First-principles data

Calculations on LaZn2 [Imma] with r²SCAN yield a volume per atom of 22.1 Å3/atom. Experimentally, LaZn2 (Imma) has a volume of 23.00 Å³/atom (diffraction).
With HSE06, we obtain for CaCuGe2O6 [C2/c] an optical permittivity ε<sub>opt</sub> of 3.43, a refractive index n of 1.85, a birefringence Δn of 0.075, a reflectance R (hν < E<sub>g</sub>) of 0.089 and an α<sub>el</sub> of 12.8 Å³ per formula unit.